| crystal | symmetry | case | method | remark | result | experiment |
|---|---|---|---|---|---|---|
| La2AgSe | Cmcm | neutral vacancy on the silver sublattice | DFT (r2SCAN) | - | net magnetic moment of the vacancy supercell relative to the pristine supercell 1.16 μB | - |
| Pt9Zn2Ga | P4/mmm | - | DFT (r2SCAN) | - | Fermi-level DOS including spin-orbit effects 0.84 per eV per atom | - |
| Rb2PtBr4 | I4/mmm | - | r2SCAN+rVV10 | - | hole effective mass in the ab plane 14 m0; effective hole mass along the crystallographic c axis 4.5 m0 | - |
| TlSc3(BO3)4 | R32 | - | DFT (r2SCAN) | - | vibrational Helmholtz energy A_vib at 50 K 96 meV/atom; vibrational Helmholtz energy A_vib at 100 K 95 meV/atom; vibrational Helmholtz energy A_vib at 200 K 88 meV/atom; vibrational Helmholtz energy A_vib at 298 K 75 meV/atom; vibrational Helmholtz energy A_vib at 600 K 4 meV/atom; vibrational Helmholtz energy A_vib at 1000 K -140 meV/atom | - |
| MgCO3·3H2O | P21/c | - | r2SCAN+rVV10 | - | elastic constant C44 15.2 GPa; elastic constant C55 16.5 GPa; elastic constant C66 10.4 GPa; elastic constant C15 1.5 GPa; elastic constant C25 0.7 GPa; elastic constant C35 4.4 GPa | - |
| Sr2Ag2US6 | C2/m | - | r2SCAN+rVV10 | - | energy above the convex hull 58 meV/atom; cohesive energy per atom 4.54 eV/atom; density ρ 4.79 g/cm3; spin-orbit-corrected formation energy per atom -1.405 eV/atom | - |
| Ir(001)/Ta2O5(111) (B-type pentoxide type) interface | - | - | r2SCAN+rVV10 | this method failed a lab check: a work of adhesion's change between two substrates | interfacial work of separation 1.27 J/m^2; work of adhesion (capped at twice the metal surface energy) 1.27 J/m^2; wetting angle 130 ° | - |
| Dy3Au3Sb4 | I-43d | - | DFT (r2SCAN) | - | ΔE_f -0.94 eV/atom | - |
| Fe2GeO4 | I41/a | - | r2SCAN+U | - | mean atomic volume 10.7 A^3/atom | Fe2GeO4 (Fd-3m): volume = 10.63 Å³/atom (diffraction) |
| LaInHgS3 | Cmcm | +1% uniaxial strain along [100], other dimensions held | DFT (r2SCAN) | - | mean nearest-neighbour (NN) spacing 2.595 Å; shortest In–neighbor distance in the first coordination shell 2.787 Å; longest In–neighbour distance in the first coordination sphere 3.280 Å | - |
| Y4Al4O11 | P1 | - | DFT (r2SCAN) | - | closest Al–O contact distance 1.88 Å; closest Y–O contact distance 2.25 Å | - |
| CaMg2Bi2 | P-3m1 | Li on Mg's site | r2SCAN+rVV10 with HSE06 band edges | - | (0/-) level relative to the valence band maximum 0.01 eV; (0/-) level's depth below the conduction band minimum 1.10 eV | - |
| YPtSi2 | Immm | - | DFT (r2SCAN) | - | Fermi-level DOS including spin-orbit effects 0.22 per eV per atom; cohesive energy with SOC 5.68 eV/atom | - |
| ScZnAl2 | Ama2 | - | DFT (r2SCAN) | - | elastic constant C11 162 GPa; elastic constant C12 57.2 GPa; elastic constant C13 49.0 GPa; elastic constant C22 150 GPa; elastic constant C23 57.4 GPa; elastic constant C33 167 GPa | - |
| FeSi4As4 | P1 | selenium substitutional on arsenic, site 1a at 0.16 0.02 0.31 | r2SCAN with HSE06 band edges | - | (+/0) level relative to the valence band maximum 1.71 eV; (+/0) level's depth below the conduction band minimum 0.03 eV | - |
| CsTl2UBr6 | P2_1/c | - | r2SCAN+U | - | ΔE_f -1.53 eV/atom | - |